Calculated properties

Q: What does DFT (r2SCAN) give for tetragonal NbVO₅ (niobium vanadium oxide) [P4/nmm, No. 129]?
A: The modulus of rigidity (G) is 47.9 GPa, the modulus of elasticity is 123 GPa, the ν is 0.28, the density ρ is 3.96 g/cm³, the bulk modulus is 85.5 GPa and the universal elastic anisotropy index is 0.90.

Q: What does DFT (r2SCAN) give for trigonal TlTa₃O₆(SeO₃)₂ [P3̄m1, No. 164]?
A: The modulus of rigidity (G) is 26.6 GPa, the modulus of elasticity is 70.1 GPa, the ν is 0.32, the density ρ is 6.71 g/cm³, the bulk modulus is 45.2 GPa and the universal elastic anisotropy index is 9.4.

Task: estimate the DFT (r2SCAN) result for triclinic MgNi₃O₇ (magnesium nickel oxide) [P1̄, No. 2].
Answer: modulus of rigidity (G) 55 GPa and modulus of elasticity 137 GPa

Task: estimate the DFT (r2SCAN) result for monoclinic Sc₄GaAsSe₂ [P2/m, No. 10].
Answer: modulus of rigidity (G) 49.7 GPa, modulus of elasticity 124 GPa, ν 0.24, density ρ 4.83 g/cm³, bulk modulus 80.6 GPa and universal elastic anisotropy index 0.65

Q: What does DFT (r2SCAN) give for tetragonal GeMoO₅ [P4/n, No. 85]?
A: The modulus of rigidity (G) is 39 GPa and the modulus of elasticity is 90 GPa.

Task: estimate the DFT (r2SCAN) result for rhombohedral intermetallic Th₃Rh₇Be₂ [R3̄m, No. 166].
Answer: modulus of rigidity (G) 38 GPa and modulus of elasticity 107 GPa

Q: What does DFT (r2SCAN) give for tetragonal intermetallic CaMg₄Au₅ [P4/mmm, No. 123]?
A: The modulus of rigidity (G) is 29.7 GPa, the modulus of elasticity is 79.6 GPa, the ν is 0.34, the density ρ is 10 g/cm³, the bulk modulus is 82.7 GPa and the universal elastic anisotropy index is 1.8.

Q: What does r²SCAN+U give for Mg2MnVO6 [P1]?
A: The modulus of rigidity (G) is 85.3 GPa, the modulus of elasticity is 216 GPa, the ν is 0.26, the density ρ is 4.18 g/cm³, the bulk modulus is 149 GPa and the universal elastic anisotropy index is 0.33.

Q: What does DFT (r2SCAN) give for Ca2Cu2Au [C2/m]?
A: The modulus of rigidity (G) is 23.0 GPa, the modulus of elasticity is 60.6 GPa, the ν is 0.32, the density ρ is 6.20 g/cm³, the bulk modulus is 54.2 GPa and the universal elastic anisotropy index is 0.23.

Task: estimate the DFT (LDA) result for orthorhombic intermetallic MoIrPt₇ [Fmm2, No. 42].
Answer: modulus of rigidity (G) 113 GPa and modulus of elasticity 302 GPa

Q: What does DFT (r2SCAN) give for CaRhAs [I4/mmm]?
A: The modulus of rigidity (G) is 46.9 GPa, the modulus of elasticity is 118 GPa, the ν is 0.26, the density ρ is 6.16 g/cm³, the bulk modulus is 80.1 GPa and the universal elastic anisotropy index is 0.35.

Q: What does DFT (r2SCAN) give for Mn2Co4GaSn [R-3m]?
A: The modulus of rigidity (G) is 94.9 GPa, the modulus of elasticity is 241 GPa, the ν is 0.27, the density ρ is 8.99 g/cm³, the bulk modulus is 175 GPa and the universal elastic anisotropy index is 1.0.

Q: What does DFT (r2SCAN) give for orthorhombic MgAl₂SiN₄ [Pmn2₁, No. 31]?
A: The modulus of rigidity (G) is 123 GPa and the modulus of elasticity is 306 GPa.

Task: estimate the DFT (r2SCAN) result for pyrochlore ruthenate Eu₂Ru₂O₇.
Answer: modulus of rigidity (G) 85.3 GPa, modulus of elasticity 221 GPa, ν 0.30, density ρ 7.53 g/cm³, bulk modulus 181 GPa and universal elastic anisotropy index 0.02

Q: What does DFT (r2SCAN) give for rhombohedral SrCa₂Pd₆PtB₂ [R3̄m, No. 166]?
A: The modulus of rigidity (G) is 49.1 GPa, the modulus of elasticity is 129 GPa, the ν is 0.31, the density ρ is 8.40 g/cm³, the bulk modulus is 116 GPa and the universal elastic anisotropy index is 0.58.

Task: estimate the DFT (r2SCAN) result for Rh3Ir [I4/mmm].
Answer: modulus of rigidity (G) 182 GPa and modulus of elasticity 457 GPa

Task: estimate the r²SCAN+rVV10 result for monoclinic intermetallic Mg₂CdBi₂ [P2₁/m, No. 11].
Answer: modulus of rigidity (G) 17 GPa and modulus of elasticity 44 GPa

Task: estimate the DFT (r2SCAN) result for tetragonal intermetallic Ni₄PtCu₄ [I4/mmm, No. 139].
Answer: modulus of rigidity (G) 72.7 GPa, modulus of elasticity 193 GPa, ν 0.33, density ρ 11 g/cm³, bulk modulus 188 GPa and universal elastic anisotropy index 1.3

Task: estimate the r²SCAN+rVV10 result for tetragonal LaVO₄ (lanthanum vanadium oxide) [I4₁/a, No. 88].
Answer: modulus of rigidity (G) 49 GPa and modulus of elasticity 132 GPa

Task: estimate the r²SCAN+U result for triclinic CaV₄O₄(PO₄)₄ [P1̄, No. 2].
Answer: modulus of rigidity (G) 71.6 GPa, modulus of elasticity 178 GPa, ν 0.24, density ρ 3.38 g/cm³, bulk modulus 112 GPa and universal elastic anisotropy index 0.20

Q: What does DFT (r2SCAN) give for A15 V₃Si [Pm3̄n, No. 223]?
A: The modulus of rigidity (G) is 86 GPa.

Task: estimate the DFT (r2SCAN) result for Ni3Sn4 [C2/m].
Answer: modulus of rigidity (G) 56 GPa and modulus of elasticity 143 GPa
In experiments on it, the shear modulus is 45 GPa and the Young's modulus is 133.3 GPa (293 K, static compression test).

Task: estimate the DFT (r2SCAN) result for scheelite-type CaZnF₄.
Answer: modulus of rigidity (G) 18.4 GPa, modulus of elasticity 51.1 GPa, ν 0.39, density ρ 3.97 g/cm³, bulk modulus 77.5 GPa and universal elastic anisotropy index 8.1

Task: estimate the r²SCAN+rVV10 result for C16H10N2OS [P-1].
Answer: modulus of rigidity (G) 4.1 GPa, modulus of elasticity 11.2 GPa, ν 0.35, density ρ 1.46 g/cm³, bulk modulus 12.0 GPa and universal elastic anisotropy index 9.2

Q: What does DFT (r2SCAN) give for Y6Se2S3 [R-3m]?
A: The modulus of rigidity (G) is 40.3 GPa, the modulus of elasticity is 104 GPa, the ν is 0.29, the density ρ is 5.05 g/cm³, the bulk modulus is 80.6 GPa and the universal elastic anisotropy index is 1.6.

Task: estimate the DFT (r2SCAN) result for Y3Ni4As4 [Immm].
Answer: modulus of rigidity (G) 64 GPa and modulus of elasticity 163 GPa

Q: What does r²SCAN+rVV10 give for monoclinic Ag(O₂)F [P2₁, No. 4]?
A: The modulus of rigidity (G) is 12.4 GPa, the modulus of elasticity is 33.1 GPa, the ν is 0.34, the density ρ is 4.91 g/cm³, the bulk modulus is 32.3 GPa and the universal elastic anisotropy index is 0.92.

Q: What does DFT (r2SCAN) give for C3N4 [P63/m]?
A: The modulus of rigidity (G) is 332 GPa and the modulus of elasticity is 792 GPa.

Task: estimate the DFT (r2SCAN) result for orthorhombic Ti₃CN₂ [Immm, No. 71].
Answer: modulus of rigidity (G) 208 GPa and modulus of elasticity 502 GPa

Q: What does DFT (r2SCAN) give for orthorhombic ZrRuSi₂ (zirconium ruthenium silicide) [Cmcm, No. 63]?
A: The modulus of rigidity (G) is 77 GPa and the modulus of elasticity is 202 GPa.

Task: estimate the DFT (r2SCAN) result for Rh4AuIn3 [P4/mmm].
Answer: modulus of rigidity (G) 61.2 GPa, modulus of elasticity 165 GPa, ν 0.35, density ρ 12.2 g/cm³, bulk modulus 178 GPa and universal elastic anisotropy index 1.8

Q: What does DFT (r2SCAN) give for cubic intermetallic ScMgPdPt [F4̄3m, No. 216]?
A: The modulus of rigidity (G) is 32.7 GPa, the modulus of elasticity is 90.3 GPa, the ν is 0.38, the density ρ is 9.22 g/cm³, the bulk modulus is 127 GPa and the universal elastic anisotropy index is 2.3.